Computed values

Q: What does r²SCAN with HSE06's shift give for 69ZnO·26HfO2·5SiO2 glass (remark: a learned potential made the glass)?
A: The index of refraction at 633 nm is 1.978.

Q: What does GGA-PBEsol give for the neutral H interstitial in Ga1 Ti1 (P-1) (32-atom cell) (remark: doubtful: it relaxed to a cell whose proportions differ from the given one's by over 8%)?
A: The density of electronic states g(E) within roughly 0.4 eV on either side of the Fermi level is 0.719 states/eV per atom.

Q: What does r²SCAN + SOC give for holes in Ba2SrMoO6 (C2/m)?
A: The Seebeck coefficient at 300 K and a carrier concentration of 1e+18 cm⁻³ is 676 μV/K, the Seebeck coefficient at 300 K and a carrier concentration of 1e+19 cm⁻³ is 479 μV/K, the Seebeck coefficient at 300 K and a carrier concentration of 1e+20 cm⁻³ is 288 μV/K and the Seebeck coefficient at 300 K and a carrier concentration of 1e+21 cm⁻³ is 137 μV/K.

Task: estimate the r²SCAN+rVV10 result for Ba5 I3 P5 (C2/m).
Answer: mean force-constant self-term for Ba 63 N/m, mean force-constant self-term for P 127 N/m and mean force-constant self-term for I 35 N/m

Task: estimate the DD-RSH-CAM result for As on the Zr site in O2 Zr1 (Pca2_1).
Answer: (1-/1+) charge transition level above the VBM 3.20 eV and (1-/1+) charge transition level below the CBM 3.24 eV

Task: estimate the HSE06 result for S on the O site in β-Zn2P2O7 (site 8j at 0.22 0.15 0.22).
Answer: (0/2+) charge transition level above the VBM 1.49 eV, (0/2+) charge transition level below the CBM 4.44 eV, (2-/0) charge transition level above the VBM 5.04 eV and (2-/0) charge transition level below the CBM 0.89 eV

Task: estimate the r²SCAN result for Ti3Pt4Bi2Sb2 (I-42m) (at 300 K).
Answer: frequency at which the normalised accumulated lattice thermal conductivity for 100 nm crystallites reaches 50% 50 1/cm and frequency at which the normalised accumulated lattice thermal conductivity for 100 nm crystallites reaches 90% 105 1/cm

Task: estimate the r²SCAN+U result for LaCoTeO6 (P312) (at 300 K).
Answer: phonon frequency at which cumulative κ_lat reaches 50% of the total 78 1/cm and phonon frequency at which cumulative κ_lat reaches 90% of the total 247 1/cm

Task: estimate the a dielectric-dependent hybrid + SOC result for the CaHfO3/PbTiO3 heterojunction on a (001) SrTiO3 substrate (remark: this method failed a lab check: barrier for electrons).
Answer: conduction band lineup (PbTiO3 measured from CaHfO3) -2.877 eV

Task: estimate the r²SCAN+U result for Ba2 Cs1 O5 U1 (Immm) (remark: One compound that might be among its lowest competing phases, Ba17U11O42 (from the Materials Project, space group P-1, with 70 atoms in its primitive cell), went uncalculated, so the energy above the hull may be too low).
Answer: E_above_hull 0.0 meV atom⁻¹

Task: estimate the r²SCAN result for ZnCdMnNbO6 (P1) (spins alternating (100) planes).
Answer: max. atomic spin moment ms 3.379 Bohr magnetons and ΔE vs. FM start -1.71 meV per Mn atom

Q: What does r²SCAN+rVV10 give for Cl1 Cs4 F1 H2 (Imma)?
A: The shortest Cs–F distance is 3.06 angstrom, the shortest Cs–H distance is 3.06 angstrom and the shortest Cs–Cl distance is 3.33 angstrom.

Task: estimate the r²SCAN result for half-Heusler ErAuPb.
Answer: real dielectric function ε1(633 nm) 14 and absorptive part ε2 of the complex permittivity for 633 nm light 33

Task: estimate the PBEsol+DMFT result for Cr5 Fe3 Mn3 Si5 (R3m) (+3% biaxial strain in the (0001) plane).
Answer: maximum dynamically screened moment of a d shell in the paramagnetic state 2.837 Bohr magnetons and maximum equal-time d-shell moment 3.162 Bohr magnetons

Task: estimate the r²SCAN+rVV10 result for Ag1 Al1 Se2 (P-4m2).
Answer: compression modulus 63 GPa

Q: What does r²SCAN give for C1 La8 Ni1 Rh2 (P2/m)?
A: The La 5d partial density of states at the Fermi level per eV per La atom is 1.22, the La 4f partial density of states at the Fermi level per eV per La atom is 0.11, the Ni 3d partial density of states at the Fermi level per eV per Ni atom is 0.35, the Rh 4d partial density of states at the Fermi level per eV per Rh atom is 0.18 and the C 2p partial density of states at the Fermi level per eV per C atom is 0.21.

Q: What does r²SCAN+U give for Ir1 Ni1 O6 Sb1 (P4_2nm)?
A: The per-atom electron population of the occupied Ni(3d) states is 8.2, the occupied Ni 3d band centre relative to the VBM is -2.75 eV, the per-atom electron population of the occupied Ir(5d) states is 6.4, the occupied Ir 5d band centre relative to the VBM is -3.92 eV, the per-atom electron population of the occupied Sb(5s) states is 0.7 and the occupied Sb 5s band centre relative to the VBM is -8.79 eV.

Task: estimate the r²SCAN result for Eu1 Sn1 Yb1 (P6_3/mmc).
Answer: real dielectric function ε1(633 nm) 6.2 and absorptive part ε2 of the complex permittivity for 633 nm light 18

Q: What does r²SCAN give for Au1 Ni3 Y4 (Pmm2)?
A: The elastic modulus c44 is 35.3 GPa, the elastic modulus c55 is 26.9 GPa and the elastic modulus c66 is 31.0 GPa.

Task: estimate the r²SCAN+rVV10 shifted to the HSE06 gap result for Al1 Se6 Sn4 (P1).
Answer: long-wavelength index of refraction 3.07, high-frequency dielectric constant 9.43, index of refraction at 589 nm 3.72, long-wavelength Δn 0.343, birefringence (λ = 589 nm) 0.648 and threshold energy for direct absorption of 1 per micrometer 1.22 eV

Task: estimate the GGA-PBEsol result for Au3VTe4 (P-43m) (remark: doubtful).
Answer: conduction-band effective mass 1.33 mₑ

Q: What does r²SCAN give for RaLaFe2O5 (Pbam)?
A: The net magnetization is 0.00 μ_B/atom.

Q: What does r²SCAN+rVV10 give for the W (111) (Pm-3n)/ThO2 (111) (Fm-3m) interface (remark: this method failed a lab check: work of separation)?
A: The work of interfacial separation is 2.70 J/m².

Task: estimate the r²SCAN + SOC result for CB electrons in Al1 As3 Sr3 (Cmce).
Answer: Seebeck coefficient at 300 K and a carrier concentration of 1e+18 cm⁻³ -422 μV/K, Seebeck coefficient at 300 K and a carrier concentration of 1e+19 cm⁻³ -230 μV/K, Seebeck coefficient at 300 K and a carrier concentration of 1e+20 cm⁻³ -81 μV/K and Seebeck coefficient at 300 K and a carrier concentration of 1e+21 cm⁻³ -35 μV/K

Task: estimate the r²SCAN+rVV10 result for Ce2 Te5 (Cmcm).
Answer: per-atom electron population of the occupied Ce(5d) states 2.0, per-atom electron population of the occupied Ce(4f) states 1.2, barycentre of the filled part of the Ce 4f band referenced to the Fermi energy -0.56 eV, per-atom electron population of the occupied Te(5s) states 1.8, barycentre of the filled part of the Te 5s band referenced to the Fermi energy -11.24 eV and per-atom electron population of the occupied Te(5p) states 4.2

Q: What does r²SCAN give for Br1 Cs1 F2 (P6_3/mmc)?
A: The conduction-band effective mass is 1.27 mₑ.

Task: estimate the r²SCAN result for Cr1 Mn5 V4 (P4/mmm).
Answer: compression modulus 92 GPa

Q: What does r²SCAN+U give for Co2 Mn3 O8(110) (Pmn2_1) (O-terminated, with Mn (out of MnO), O (out of MnO2), MnO (out of MnO2), O (out of MnO), O and MnO beneath)?
A: The m_loc of the uppermost Mn sites is 2.59 Bohr magnetons.

Q: What does PET-OMat-S (machine-learned potential) give for C3 Cd2 Li1 Ti6 (Cm)?
A: The V/N is 15.0 Å^3/atom.

Q: What does r²SCAN+rVV10 give for Ca4 Sr1 Te5 (I4/mmm)?
A: The mean force-constant self-term for Sr is 84 N/m, the mean force-constant self-term for Ca is 59 N/m and the mean force-constant self-term for Te is 72 N/m.

Task: estimate the r²SCAN result for Ir3 P4 Rh1 Y2 (P-4m2).
Answer: mean Y Bader volume 14.2 Å3, mean Rh Bader volume 16.9 Å3, mean Ir Bader volume 19.1 Å3 and mean P Bader volume 14.5 Å3

Q: What does r²SCAN give for Al1 Cu3 (I4/mmm)?
A: The vF (rms) is 10.63 10⁵ m/s, the ħω_p,a is 8.91 eV, the plasma frequency for light polarized along b is 8.91 eV and the intraband plasma frequency for c-axis polarisation is 8.28 eV.